crystal	symmetry	system	measured	theory	average volume per atom [A^3/atom]
orthorhombic Te2Br	Pnma, no. 62	-	volume = 31.98 Å³/atom (diffraction)	r2SCAN+rVV10	33
monoclinic In5P2AsNSb	Cm, no. 8	-	-	PET-OMat-S (machine-learned potential)	26
(LaxGd1−x)2O3 (x = 0.875)	Ia-3, no. 206	random-alloy phase	-	r2SCAN meta-GGA	18
2H-NbS2	-	(0001) biaxial strain, ε = -2.4%	-	HSE06+D3(BJ)	17